Calculated properties

When FePdAs₂Se₂ (P2₁) is calculated with DFT (r2SCAN), the volume per atom is 17 Å³ per atom.

We ran HSEsol on orthorhombic YF3 (Pnma) and found that its volume per atom is 12 Å³ per atom. Measurements on it find a volume of 11.96 Å³/atom (diffraction).